Calculations on monoclinic TaHf2Te6 (C2/m, no. 12) with r²SCAN+rVV10 yield an ε′(633 nm) of 1.3 and an ε″(633 nm) of 4.7.
Calculations on rhombohedral LaNa2AgI6 (R3, no. 146) (constrained to the KNa2LaI6 lattice) with DD-RSH-CAM yield a computed band gap of 5.4 eV.
Calculations on ScRhAu2 (I4/mmm) with PBEsol+DMFT yield a maximum long-time d-shell magnetic moment in the paramagnetic phase of 0.052 μ_B, a largest instantaneous d-shell magnetic moment of 1.133 μ_B and a m*/m_band of 1.065.
With DFT-PBEsol, we obtain for tetragonal Cu2Cr3 (I4/mmm, no. 139) (P = 4 GPa) (remark: doubtful) a lowest optical-branch frequency at the BZ center (negative for an imaginary mode) of 161.2 cm⁻¹.
With r²SCAN+U, we obtain for Sr2La2CoW2O12 (R-3m) an on-site magnetic moment m_Co of 2.59 μ_B.
With DFT-r2SCAN, we obtain for tetragonal Bi2Ra3O6 (I4/mmm, no. 139) a mh (∥ ab) of 0.17 m0.
Calculations on cubic MnK2F6 with r²SCAN+U yield a TMF of 0.84 K, a Weiss temperature θW of -2.5 K, a spin-wave bandwidth of 0.29 meV and a maximum magnon propagation speed of 0.18 km s⁻¹.
Calculations on Sm on In's site in Ba2InO3F (P4/nmm) with r²SCAN with HSE06 band edges yield a PL FWHM (300 K, electron capture, initial charge +1) of 0.58 eV.
With DFT-r2SCAN, we obtain for TaGe2 (I4/mmm) a volume per atom of 16 Å³ per atom. Experimentally, TaGe2 (P6222) has a volume of 15.79 Å³/atom (diffraction).
With r²SCAN+rVV10, we obtain for a (310) slab of orthorhombic Al2Sr2O5 (Ima2, no. 46) a surface energy σ of 1.4 J m⁻².
With DFT-PBEsol, we obtain for tetragonal AlZrSc2C (P4/mmm, no. 123) a lowest optical-branch frequency at the BZ center (negative for an imaginary mode) of 191.3 cm⁻¹, a phonon contribution to the basal-plane electrical resistivity at 300 K of 29.32 μΩ·cm, a phonon-limited electrical resistivity ρc at 300 K of 20.51 μΩ·cm, an electron-phonon coupling strength λ of 0.208 and a conduction-electron mean free path at 300 K of 8.461 nm.
With TASK, we obtain for a (010) slab of orthorhombic LaPSe (Pnma, no. 62) (11.6-Å-thick slab) a work function φ of 4.0 eV.
Calculations on HgCdTe2 (Cm) with r²SCAN+rVV10 shifted to the HSE06 gap yield a computed onset energy in excess of the band gap Eg of 0.06 eV, an optical absorption edge at 10 μm⁻¹ (direct transitions only) of 2.29 eV, a 589 nm absorption coefficient due to k-conserving transitions of 8.6 per μm and an ideal solar cell efficiency for a 0.5 μm thick absorber with direct absorption only of 22.6 %.
Calculations on monoclinic Ga3SiCN3 (Pm, no. 6) with DD-r²SCANH yield a computed Eg (direct) of 4.343 eV.
With DFT-r2SCAN, we obtain for trigonal Al2TeO6 (P321, no. 150) a G of 130 GPa, a Young's modulus (Y) of 324 GPa, a Poisson's coefficient ν of 0.25, a density ρ of 5.33 g cm⁻³, a hydrostatic bulk modulus of 210 GPa and an A^U of 0.08.
Calculations on hexagonal SrSi4O9 (P-6c2, no. 188) with DFT-r2SCAN yield a density ρ of 3.421 g cm⁻³, a mean distance to the closest neighbouring atom of 1.701 angstrom, a unit-cell parameter a of 6.400 angstrom, a lattice parameter c of 9.415 angstrom and an average nearest-neighbor distance at the 6-coordinate Sr site of 2.677 angstrom.
With r²SCAN+D3(BJ), we obtain for triclinic C4H5BrN2O (P-1, no. 2) a volume per atom of 11 Å³ per atom. Experiment gives it a volume of 11.53 Å³/atom (293 K, diffraction).
With DFT-r2SCAN, we obtain for orthorhombic Pd2MgLa (Pmmn, no. 59) an imaginary part of the dielectric constant due to interband transitions at 3 eV of 11 and an imaginary part of the dielectric constant due to interband transitions at 5 eV of 5.8.
With DFT-r2SCAN, we obtain for Ti3Pd12Ag (P4/mmm) a CIELAB lightness of 84, an a* coordinate in CIELAB color space of 2, a color parameter b* of 1 and a C* value in CIELAB color space of 3.
With HISS, we obtain for rhombohedral Al2Ga3N3As2 (R3m, no. 160) a volume per atom of 15 Å³ per atom.
With r²SCAN+rVV10 shifted to the HSE06 gap, we obtain for triclinic C2H12F6N2O6P2U2 (P-1, no. 2) a refractive index (589 nm, 43° from c) of 1.60, an index of refraction at 37° to the b-axis for a wavelength of 589 nm of 1.63 and a refractive index (589 nm, 48° from c) of 1.66.
With r²SCAN+rVV10 shifted to the HSE06 gap, we obtain for tetragonal PtK2Cl4 (P4/mmm, no. 123) a n(0) of 1.74, a high-frequency relative permittivity of 3.03, a real refractive index (589 nm) of 1.77, a long-wavelength birefringence of 0.152, a 589 nm birefringence of 0.165 and an Abbe number Vd of 34. When it is measured, the refractive index is 1.548 (at 589 nm, along c).
Calculations on hexagonal VLiTe2 (P6_3/mmc, no. 194) ((0001) in-plane biaxial strain of -1%) with PET-OMAD-S (machine-learned potential) yield a lowest optical-branch frequency at the BZ center (negative for an imaginary mode) of 35.88 cm⁻¹.
With r²SCAN+rVV10, we obtain for monoclinic SnHf2BaS6 (P2_1/m, no. 11) a net spin moment of 0.0 Bohr magnetons per atom.
Calculations on holes in the valence band of trigonal WScYO6 (P-31c, no. 163) with r²SCAN+SOC yield a Seebeck coefficient S at T = 300 K and doping concentration 1e+18 cm⁻³ of 796 μV/K, a Seebeck coefficient S at T = 300 K and doping concentration 1e+19 cm⁻³ of 597 μV/K, a Seebeck coefficient S at T = 300 K and doping concentration 1e+20 cm⁻³ of 399 μV/K and a Seebeck coefficient S at T = 300 K and doping concentration 1e+21 cm⁻³ of 206 μV/K.
With DFT-r2SCAN, we obtain for rhombohedral AuBi6O12 (R-3, no. 148) an orbital-resolved DOS at EF for Bi 6s (eV⁻¹ per Bi atom) of 0.24, an orbital-resolved DOS at EF for Bi 6p (eV⁻¹ per Bi atom) of 0.071, an orbital-resolved DOS at EF for Au 5d (eV⁻¹ per Au atom) of 0.49 and an orbital-resolved DOS at EF for O 2p (eV⁻¹ per O atom) of 0.53.
Calculations on triclinic C10H9NO5S (P-1, no. 2) with r²SCAN+rVV10 yield a C24 of -1.3 GPa, a C25 of -0.7 GPa, a C26 of 0.0 GPa, a C34 of -0.4 GPa, a C35 of 1.4 GPa and a C36 of 0.1 GPa.
With r²SCAN, by a search for non-collinear orders, we obtain for tetragonal Mn2ErGe2 (I4/mmm, no. 139) (remark: 4f moments left out) a net magnetisation with non-collinear spins allowed of 4.58 μB per formula unit.
With DFT-r2SCAN, we obtain for NiSn2Te2F2 (P-4m2) a σ_abs/V for a small spherical nanoparticle in water at λ = 400–700 nm of 13 μm²/μm³ and a σ_abs/V for a small spherical nanoparticle in water at λ = 700–1350 nm of 10 μm²/μm³.
With optPBE-vdW, we obtain for monoclinic PdPtFe6 (Cm, no. 8) a net spin moment of 2.0 Bohr magnetons per atom.
Calculations on tetragonal Sn2MnO6 (P4_2/mnm, no. 136) with DFT-r2SCAN (remark: the magnetic order is undecided) yield a net spin moment of 0.3 Bohr magnetons per atom.
Calculations on orthorhombic VB (Pnma, no. 62) with MS1 yield a D(E) averaged from about 0.4 eV below to about 0.4 eV above EF of 0.278 states/eV per atom.